{"formula": "orthorhombic MnNbHf", "sg": "Imma, no. 74", "xc": "r2SCAN meta-GGA", "remark": "metallic, and in good metals electrons carry most of the heat", "ratio of bulk modulus to shear modulus": 1.95, "v_l [km s⁻¹]": 4.51, "transverse elastic wave velocity v_t [km s⁻¹]": 2.49, "Debye velocity [km s⁻¹]": 2.77, "T_D [K]": 316, "κ_ph,min [W m⁻¹ K⁻¹]": 0.77}
{"formula": "cubic Cr7Ge", "sg": "Pm-3, no. 200", "case": "+2% (111) biaxial strain", "xc": "LDA (VWN)", "DOS near E_F (about ±0.2 eV) [states/eV per atom]": 0.974}
{"formula": "D019 Fe3Ge", "sg": "P6_3/mmc, no. 194", "xc": "PBEsol+DMFT at 600 K with a fixed double counting", "smaller of the magnetic-ion shares of the valence and conduction band edge states in DMFT, taken as 0 when no gap exists or a wide band sets it [%]": 0.00, "mean persistent Fe moment (DMFT) [μB]": 1.58}
{"formula": "Cu3Au-type Pt3Cr", "case": "under biaxial strain of +1.5% in the (001) plane, other dimensions fixed", "xc": "r2SCAN meta-GGA", "nearest-neighbor distance averaged over all atoms [angstrom]": 2.776, "shortest center-to-vertex distance in the Cr coordination polyhedron [angstrom]": 2.776, "d_max from Cr to its first coordination shell [angstrom]": 2.796}
{"formula": "monoclinic In2Sr2Ge3", "sg": "C2/m, no. 12", "xc": "r2SCAN meta-GGA", "C46 [GPa]": -3.6}
{"formula": "Dion–Jacobson layered perovskite Nb2BiCsO7", "xc": "r2SCAN shifted to the HSE06 gap", "E_onset (direct absorption, α = 1/μm) [eV]": 4.36, "calculated absorption threshold measured from the band-gap energy [eV]": 0.41, "E_onset (direct absorption, α = 10/μm) [eV]": 4.76, "589 nm absorption coefficient due to k-conserving transitions [per μm]": 0.00, "ideal PCE at 0.5 μm absorber thickness (direct transitions only) [%]": 0.0}
{"formula": "tetragonal ordered NiIn0.5Ga0.5", "sg": "P4/mmm, no. 123", "xc": "r2SCAN meta-GGA", "EFG tensor eigenvalue V_zz for Ni [×10²¹ V/m²]": -0.46, "nickel electric field gradient (EFG) asymmetry parameter": 0.00, "magnitude of the Ni quadrupole coupling constant [MHz]": 1.80, "max. NQR freq. (Ni) [MHz]": 0.899, "EFG tensor eigenvalue V_zz for In [×10²¹ V/m²]": -3.44, "indium electric field gradient (EFG) asymmetry parameter": 0.00}
{"formula": "monoclinic MoTa2Zr2C5", "sg": "Cm, no. 8", "xc": "r2SCAN meta-GGA", "cell parameter a [angstrom]": 5.558, "lattice parameter b [angstrom]": 3.210, "c-axis lattice parameter [angstrom]": 13.19}
{"formula": "tetragonal AlInZrTa", "sg": "P4mm, no. 99", "xc": "r2SCAN meta-GGA", "atomic volume [Å³ per atom]": 19.1}
{"formula": "hexagonal Ni6MgAs3P", "sg": "P-6m2, no. 187", "xc": "r2SCAN meta-GGA", "ω_p [eV]": 3.49, "square root of the mean-square Fermi velocity [×10⁵ m/s]": 3.43, "bulk resistivity × electron mean free path [×10⁻¹⁶ Ω m²]": 14.8, "minimum plasma energy ħω_p [eV]": 3.09, "ω_p,max [eV]": 4.19, "ρ × λ (best axis) [×10⁻¹⁶ Ω m²]": 11.6}
{"formula": "tetragonal Li8N2Se", "sg": "I4_1md, no. 109", "case": "V_N", "xc": "r2SCAN with HSE06 band edges", "trap level E_t − E_v (+3/+2) [eV]": 0.59, "trap depth E_c − E_t (+3/+2) [eV]": 2.41, "trap level E_t − E_v (+2/+1) [eV]": 1.25, "trap depth E_c − E_t (+2/+1) [eV]": 1.76, "trap level E_t − E_v (+1/0) [eV]": 2.94, "trap depth E_c − E_t (+1/0) [eV]": 0.06}
{"formula": "cubic Ca8N4S", "sg": "F-43m, no. 216", "xc": "r2SCAN meta-GGA", "rms atomic displacement of calcium per Cartesian direction at 298 K [angstrom]": 0.104, "rms atomic displacement of nitrogen per Cartesian direction at 298 K [angstrom]": 0.104, "rms atomic displacement of sulfur per Cartesian direction at 298 K [angstrom]": 0.122}
{"formula": "triclinic Al2ZnTe3Se", "sg": "P1, no. 1", "case": "free holes", "xc": "HSE06 + spin-orbit coupling", "absolute Seebeck coefficient S(T = 300 K) at doping level N = 1e+18 cm⁻³ [μV/K]": 436, "absolute Seebeck coefficient S(T = 300 K) at doping level N = 1e+19 cm⁻³ [μV/K]": 249, "absolute Seebeck coefficient S(T = 300 K) at doping level N = 1e+20 cm⁻³ [μV/K]": 117, "absolute Seebeck coefficient S(T = 300 K) at doping level N = 1e+21 cm⁻³ [μV/K]": 60}
{"formula": "monoclinic Al4MnZnSe8", "sg": "C2, no. 5", "xc": "r2SCAN and HSE06", "ν of the strongest IR band [1/cm]": 321, "intensity of the strongest infrared line [km/mol]": 1155, "total IR intensity [km/mol]": 4198, "highest infrared-active longitudinal optical mode frequency [1/cm]": 399}
{"formula": "hawleyite (cadmium(II) sulfide)", "xc": "PET-OMAD-S (machine-learned potential)", "atomic volume [Å³ per atom]": 24.7, "experiment": "volume 24.81 Å³/atom (diffraction)"}
{"formula": "orthorhombic RbVO6HP", "sg": "Pbca, no. 61", "xc": "r2SCAN + spin-orbit coupling", "SOC-induced valence-band spin splitting [meV]": 0.00, "linear spin-splitting coefficient for holes [eV Å]": 0.00, "conduction-band spin splitting [meV]": 0.00, "spin-splitting parameter α of the conduction band [eV Å]": 0.00}
{"formula": "trigonal Bi2Mg2Ca", "sg": "P-3m1, no. 164", "case": "geometry: r2SCAN-rVV10", "xc": "HSE06 with spin-orbit coupling", "calculated band gap [eV]": 0.51}
{"formula": "cubic silver(I) molybdate", "case": "free holes", "xc": "HSE06 + spin-orbit coupling", "peak thermoelectric power factor per relaxation time at 300 K [×10¹⁰ W/(m K² s)]": 12, "peak thermoelectric power factor per relaxation time at 600 K [×10¹⁰ W/(m K² s)]": 24, "peak thermoelectric power factor per relaxation time at 900 K [×10¹⁰ W/(m K² s)]": 27}
{"formula": "orthorhombic ordered Ga0.5In0.5As", "sg": "Pmc2_1, no. 26", "case": "(110) surface, 3.6 Å thick film", "xc": "PET-OMat-S (machine-learned potential)", "specific surface energy [J/m2]": 0.36}
{"formula": "rhombohedral CuGe6Te7", "sg": "R-3, no. 148", "xc": "r2SCAN+rVV10", "net magnetic moment μ [μ_B/atom]": 0.00}
{"formula": "monoclinic dibarium titanate", "sg": "P2_1/c, no. 14", "case": "(10-3) surface", "xc": "r2SCAN meta-GGA", "specific surface energy [J/m2]": 0.71}
{"formula": "rhombohedral LuH2Br", "sg": "R-3m, no. 166", "xc": "r2SCAN+rVV10", "Lu–H nearest-neighbor distance [angstrom]": 2.10, "Lu–Br nearest-neighbor distance [angstrom]": 2.84}
{"formula": "cubic PaRbS3", "sg": "Pm-3m, no. 221", "case": "Rb_i", "xc": "r2SCAN+rVV10 with HSE06 band edges", "remark": "further charges may be stable", "unpaired electron number in the q = +1 state": 0.00, "unpaired electron number in the q = 0 state": 1}
{"formula": "monoclinic AlH2P3O10·2H2O", "sg": "P2/c, no. 13", "xc": "r2SCAN+rVV10", "distance to the convex hull [meV atom⁻¹]": 9, "crystal binding energy relative to isolated atoms [eV/atom]": 4.83, "D_calc [g cm⁻³]": 2.42, "experiment": "Al(H2PO4)3 (phase not stated): density 2.19 g/cm³ (powder, 298 K)"}